| Formula | Symmetry | System | Functional | Remark | Volume [Å³ per atom] | measured |
|---|---|---|---|---|---|---|
| Fe6HfSn6 | P6/mmm | - | GGA-PBEsol | not the ground state | 16.2 | - |
| anti-ThCr2Si2-type BiEr2O2 | - | - | r²SCAN | - | 19.5 | - |
| inverse spinel In2MgS4 | Imma | - | RPBE | - | 23.5 | In2MgS4 (Fd-3m): volume = 21.80 Å³/atom (diffraction) |
| Cu4Se3S | P3m1 | - | r2SCAN+rVV10 | - | 18.9 | - |
| BrCa2CuO2 | R-3m | - | r²SCAN | - | 19.1 | - |
| La10O3Si8 | P6/mmm | - | r²SCAN | - | 23.3 | volume = 23.25 Å³/atom (298 K, diffraction) |
| As2Na4Zn | R-3m | - | HSE | - | 27.2 | - |
| C2Ge3Pb5 | R3m | pressurized to 4 GPa | r2SCAN+SOC | - | 24.7 | - |
| CaO3Ti | Imma | - | r²SCAN | - | 11.2 | CaO3Ti (Pnma): volume = 11.17 Å³/atom (diffraction) |
| ordered Cs0.75Na0.25Si | Cmcm | - | r²SCAN | - | 35.0 | - |
| ordered Cs0.5K0.5Na0.5Li0.5Te | Pmm2 | - | vdW-DF2 | - | 37.9 | - |
| CdPd7BrF15 | P1 | - | r2SCAN0 | - | 13.3 | - |